Calculated properties

Within r2SCAN+SOC, LaCa2Se3 [No. 71] is found to have a formation energy from the elements of -2.25 eV per atom.

Al2O3 [No. 194] was studied in LDA, where its formation energy from the elements equals -3.32 eV per atom. When Al2O3 (R-3c) is measured, the formation enthalpy is -1675 kJ/mol (298.15 K).